Simulation summary

According to SevenNet-0 (machine-learned potential), BaZrAs2O8 (P-3) has a shear modulus (Hill average) of 22.97 GPa, a Young's modulus (Hill average) of 55.64 GPa, an elastic constant C11 of 56.43 GPa, an elastic constant C12 of 7.54 GPa, an elastic constant C13 of 25.79 GPa and an elastic constant C33 of 65.87 GPa.
According to SevenNet-l3i5 (machine-learned potential), AlGaB₂P₄ (Amm2, #38) has a shear modulus (Hill average) of 58.53 GPa, a Young's modulus (Hill average) of 153.7 GPa, a Poisson's ratio (Hill average) of 0.313, a Vickers hardness (empirical estimate) of 8.838 GPa, a longitudinal speed of sound in a polycrystal of 7.999 km/s and a transverse speed of sound in a polycrystal of 4.171 km/s.
According to PET-OMat-S (machine-learned potential), ZnHfN2 (I41/amd) has a shear modulus (Hill average) of 89.92 GPa, a Young's modulus (Hill average) of 231.2 GPa, an energy relative to the P3m1 structure of 69.97 meV/atom, a Poisson's ratio (Hill average) of 0.285, a longitudinal speed of sound in a polycrystal of 5.546 km/s and a transverse speed of sound in a polycrystal of 3.040 km/s.
At the PBEsol level, In5PAs4 (R3m) shows a shear modulus (Hill average) of 27.34 GPa, a Young's modulus (Hill average) of 70.80 GPa, an elastic constant C11 of 99.82 GPa, an elastic constant C12 of 39.56 GPa, an elastic constant C13 of 33.10 GPa and an elastic constant C33 of 106.6 GPa.
At the EAM (force field) level, Co₇Fe₂ (P3̄1m, #162) shows a shear modulus (Hill average) of 52.18 GPa, a Young's modulus (Hill average) of 141.6 GPa, an elastic constant C11 of 272.4 GPa, an elastic constant C12 of 126.2 GPa, an elastic constant C13 of 97.33 GPa and an elastic constant C33 of 297.5 GPa.
At the r2SCAN level, HgGaSbSe (R3m) shows a shear modulus (Hill average) of 24.27 GPa, a Young's modulus (Hill average) of 62.77 GPa, an elastic constant C11 of 83.90 GPa, an elastic constant C12 of 31.23 GPa, an elastic constant C13 of 30.52 GPa and an elastic constant C33 of 104.2 GPa.
At the EAM (force field) level, Cu3Ag3Al2 (P21/m) (2 + 2 superlattice) shows a shear modulus (Hill average) of 29.75 GPa, a Young's modulus (Hill average) of 81.89 GPa, a Poisson's ratio (Hill average) of 0.377, a longitudinal speed of sound in a polycrystal of 4.412 km/s, a transverse speed of sound in a polycrystal of 1.963 km/s and an elastic Debye temperature of 265.8 K.
At the PBEsol level, Cd₄Mg₄S₄TeSe₃ (I4/mmm, #139) shows a shear modulus (Hill average) of 36.86 GPa, a Young's modulus (Hill average) of 94.40 GPa, a highest zone-centre vibration of the computed cell of 277.2 cm⁻¹, a Poisson's ratio (Hill average) of 0.280, a longitudinal speed of sound in a polycrystal of 4.829 km/s and a transverse speed of sound in a polycrystal of 2.668 km/s.
At the PET-OMAD-S (machine-learned potential) level, ordered InSb₀.₆As₀.₄ (C2, #5) shows a shear modulus (Hill average) of 21.60 GPa, a Young's modulus (Hill average) of 56.05 GPa, a Poisson's ratio (Hill average) of 0.297, a Vickers hardness (empirical estimate) of 3.262 GPa, a longitudinal speed of sound in a polycrystal of 3.634 km/s and a transverse speed of sound in a polycrystal of 1.952 km/s.
According to PET-OMat-S (machine-learned potential), In4AlSb5 (I-4m2) has a shear modulus (Hill average) of 18.97 GPa, a Young's modulus (Hill average) of 49.26 GPa, an elastic constant C11 of 70.23 GPa, an elastic constant C12 of 19.97 GPa, an elastic constant C13 of 32.25 GPa and an elastic constant C33 of 56.58 GPa.
According to LDA, Ba₂H₃Cl (P3̄m1, #164) has a shear modulus (Hill average) of 21.15 GPa, a Young's modulus (Hill average) of 53.95 GPa, an elastic constant C11 of 80.84 GPa, an elastic constant C12 of 28.25 GPa and an elastic constant C13 of 25.35 GPa.
According to PBEsol, BiAuSr (P6₃/mmc, #194) has a shear modulus (Hill average) of 25.17 GPa, a Young's modulus (Hill average) of 64.26 GPa, an elastic constant C11 of 118.6 GPa, an elastic constant C12 of 62.26 GPa, an elastic constant C13 of 19.54 GPa and an elastic constant C33 of 50.89 GPa.
According to SevenNet-0 (machine-learned potential), RhIrRuW (Pmmm, #47) has a shear modulus (Hill average) of 95.13 GPa, a Young's modulus (Hill average) of 257.4 GPa, a Poisson's ratio (Hill average) of 0.353, a longitudinal speed of sound in a polycrystal of 5.040 km/s, a transverse speed of sound in a polycrystal of 2.402 km/s and an elastic Debye temperature of 329.1 K.
At the SevenNet-l3i5 (machine-learned potential) level, TiSiO4 (F-43m) shows a shear modulus (Hill average) of 24.25 GPa, a Young's modulus (Hill average) of 67.55 GPa, an elastic constant C11 of 126.2 GPa, an elastic constant C12 of 94.51 GPa, an elastic constant C44 of 32.29 GPa and a Poisson's ratio (Hill average) of 0.393.
According to MACE-MPA-0 (machine-learned potential), AuScBa₂O₆ (Fm3̄m, #225) has a shear modulus (Hill average) of 70.04 GPa, a Young's modulus (Hill average) of 179.0 GPa, an elastic constant C11 of 235.9 GPa, an elastic constant C12 of 83.46 GPa, an elastic constant C44 of 66.18 GPa and a Poisson's ratio (Hill average) of 0.278.
According to PET-MAD-S 1.6+D3(BJ) (machine-learned potential), chalcopyrite silver gallium selenide (I4̄2d, #122) has a shear modulus (Hill average) of 16.03 GPa, a Young's modulus (Hill average) of 43.89 GPa, an elastic constant C11 of 74.56 GPa, an elastic constant C12 of 51.07 GPa, an elastic constant C13 of 48.11 GPa and an elastic constant C33 of 61.50 GPa. Experiment gives it a C11 of 80.1 GPa (inelastic neutron scattering), a C12 of 51.6 GPa (inelastic neutron scattering), a C13 of 52.6 GPa (inelastic neutron scattering) and a C33 of 70.7 GPa (inelastic neutron scattering).
At the PET-MAD-S 1.6 (machine-learned potential) level, WMoBC₂ (Imm2, #44) (1:1 superlattice) shows a shear modulus (Hill average) of 133.1 GPa, a Young's modulus (Hill average) of 350.4 GPa, a highest zone-centre vibration of the computed cell of 800.9 cm⁻¹, a Poisson's ratio (Hill average) of 0.316, a longitudinal speed of sound in a polycrystal of 6.612 km/s and a transverse speed of sound in a polycrystal of 3.427 km/s.
According to SevenNet-0 (machine-learned potential), Ti2GeSiO8 (I-4) has a shear modulus (Hill average) of 48.95 GPa, a Young's modulus (Hill average) of 135.7 GPa, an elastic constant C11 of 399.0 GPa, an elastic constant C12 of 212.3 GPa, an elastic constant C13 of 131.9 GPa and an elastic constant C33 of 199.3 GPa.
According to PBEsol, SrBaNa₂B₂O₆ (Cm, #8) has a shear modulus (Hill average) of 33.03 GPa, a Young's modulus (Hill average) of 86.15 GPa, an energy of mixing from NaBaBO3 and NaSrBO3 in the C2/m structure of 4.878 meV/atom, a Poisson's ratio (Hill average) of 0.304, a longitudinal speed of sound in a polycrystal of 5.287 km/s and a transverse speed of sound in a polycrystal of 2.805 km/s.
At the PET-OMat-S (machine-learned potential) level, AlMn₅ (Cmmm, #65) shows a shear modulus (Hill average) of 75.99 GPa, a Young's modulus (Hill average) of 191.3 GPa, a Poisson's ratio (Hill average) of 0.259, a longitudinal speed of sound in a polycrystal of 5.648 km/s, a transverse speed of sound in a polycrystal of 3.222 km/s and an elastic Debye temperature of 473.6 K.
According to SevenNet-0 (machine-learned potential), PbTl₂Ge₂Te₄ (C2/m, #12) has a shear modulus (Hill average) of 5.52 GPa, a Young's modulus (Hill average) of 14.72 GPa, a Poisson's ratio (Hill average) of 0.334, a longitudinal speed of sound in a polycrystal of 1.765 km/s, a transverse speed of sound in a polycrystal of 0.882 km/s and an elastic Debye temperature of 91.78 K.
At the r2SCAN level, Sr₂Ra₂SiGe (P4̄m2, #115) shows a shear modulus (Hill average) of 11.27 GPa, a Young's modulus (Hill average) of 29.23 GPa, an elastic constant C11 of 38.62 GPa, an elastic constant C12 of 24.80 GPa and an elastic constant C13 of 8.96 GPa.
At the SevenNet-0+D3(BJ) (machine-learned potential) level, TlAgRb₂I₄ (P2/m, #10) shows a shear modulus (Hill average) of 3.98 GPa, a Young's modulus (Hill average) of 10.76 GPa, a Poisson's ratio (Hill average) of 0.350, a longitudinal speed of sound in a polycrystal of 1.869 km/s, a transverse speed of sound in a polycrystal of 0.898 km/s and an elastic Debye temperature of 86.73 K.
At the PET-OMat-S (machine-learned potential) level, NbRuCoAl (F-43m) shows a shear modulus (Hill average) of 74.55 GPa, a Young's modulus (Hill average) of 198.8 GPa, an elastic constant C11 of 261.6 GPa, an elastic constant C12 of 167.9 GPa, an elastic constant C44 of 101.8 GPa and a Poisson's ratio (Hill average) of 0.334.